crystal & symmetry & system & measured & method & remark & result \\
\hline
monoclinic Ca$_5$(BO$_3$)$_3$F & Cm, No. 8 & S on the F site & - & r2SCAN with HSE06 band edges & - & number of unpaired electrons (q = +1) 0.00; number of unpaired electrons (q = 0) 1; number of unpaired electrons (q = -1) 0.00 \\
cubic NbO & Pm-3m, No. 221 & (1 1 0) slab, Nb$_2$O$_2$-terminated, with NbO beneath & - & r2SCAN & - & E$_{vac}$ − E$_F$ 3.21 eV \\
monoclinic Cs$_2$Hg$_2$Te$_3$ & C2/m, No. 12 & - & - & r2SCAN+D3(BJ) & doubtful: it includes the strain energy of another functional's geometry & ΔH$_f$ -0.67 eV atom⁻¹ \\
orthorhombic CuTiGe & Pnma, No. 62 & (0 1 0) slab, thickness t = 9.5 Å & - & r2SCAN+SOC & - & E$_{vac}$ − E$_F$ 4.44 eV \\
Mo2O4(P2O7) & Pnma & - & - & r2SCAN & - & energy above the convex hull 17 meV per atom; cohesive energy of the solid 5.46 eV atom⁻¹; crystallographic density D$_x$ 3.36 g/cm3 \\
hexagonal Mg$_2$RuGa & P6$_3$/mmc, No. 194 & (10-10) slab, thickness t = 3.7 Å & - & optB88-vdW & - & density of states within about 0.2 eV of the Fermi energy 0.411 states/eV per atom \\
rhombohedral Sr$_2$BiI & R-3m, No. 166 & - & - & HSE06 & - & HSE06 hole complexity factor 1.1; HSE06 hole effective mass along the lightest direction 0.30 m₀; HSE06-calculated hole mass m$_h$ along the highest-mass direction 1.41 m₀; minimum vertical separation between the two highest valence bands near the VBM (HSE06) 0.52 eV; assured hole Fermi surface complexity factor (HSE06) 1.1; assured DOS mass m$_d$* for holes from HSE06 0.42 m₀ \\
tetragonal Sc$_{12}$HfAl$_3$ & P4/mmm, No. 123 & - & - & r2SCAN & - & ρλ along the worst axis 53.9 ×10⁻¹⁶ Ω m²; current spin polarization 4 % \\
orthorhombic TmAu$_3$ & Pmmn, No. 59 & - & - & r2SCAN & - & real permittivity ε′ at 633 nm -9.5; imaginary part of the dielectric function at 633 nm 17 \\
rhombohedral SrAg$_4$Sb$_2$ & R-3m, No. 166 & - & - & r2SCAN + SOC & The undoped crystal's own electrons and holes change the coefficient by 10 μV/K or more up to 10²¹ per cm³ at 300 K, up to 10²¹ at 600 K and up to 10²¹ at 900 K, and the second set's often at heavier doping and lower temperature too. Those values, of which some even have their sign reversed, hang on the overlap, and on giving electrons and holes the same relaxation time. r2SCAN can close a real gap. HSE06 gives these bands no gap & Seebeck coefficient S$_a$ of the undoped material at 300 K 2 μV/K; Seebeck coefficient S$_a$ of the undoped material at 600 K 2 μV/K; Seebeck coefficient S$_a$ of the undoped material at 900 K 2 μV/K; undoped thermopower at 300 K with ∇T along c -37 μV/K; undoped thermopower at 600 K with ∇T along c -71 μV/K; undoped thermopower at 900 K with ∇T along c -96 μV/K \\
cubic FeCo & Fd-3m, No. 227 & - & FeCo (Pm-3m): bulk modulus = 188 GPa (300 K) & r2SCAN & - & incompressibility 198 GPa \\
trigonal LaInTeO$_6$ & P-31c, No. 163 & - & - & r2SCAN & - & pressure derivative of the band gap 43.2 meV/GPa; calculated hydrostatic deformation potential of the gap (dE_g/dlnV) -5.49 eV; calculated volume deformation potential of the minimum direct band gap -5.53 eV; bulk modulus under hydrostatic loading 127 GPa \\
tetragonal LaZrIr & P4/nmm, No. 129 & - & - & r2SCAN & - & spectral position of the reflectivity minimum 520 nm; dip reflectance 42 % \\
tetragonal Ca$_2$Rh$_3$GaGe$_4$ & P-4m2, No. 115 & - & - & r2SCAN & - & real permittivity ε′ at 633 nm -5.3; imaginary part of the dielectric function at 633 nm 10 \\
monoclinic Ag$_2$CoAu$_9$ & C2/m, No. 12 & - & - & optB86b-vdW & doubtful: it includes the strain energy of another functional's geometry & ΔH$_f$ 0.05 eV atom⁻¹ \\
monoclinic Ag$_2$CdSiTe$_2$Se$_2$ & C2, No. 5 & - & - & r2SCAN+rVV10 & - & bulk/shear modulus ratio 3.31; compressional wave velocity 3.34 km s⁻¹; v$_t$ 1.55 km s⁻¹; mean sound velocity v$_m$ 1.74 km s⁻¹; Θ$_D$ 171 K; minimum phonon thermal conductivity 0.39 W/m·K \\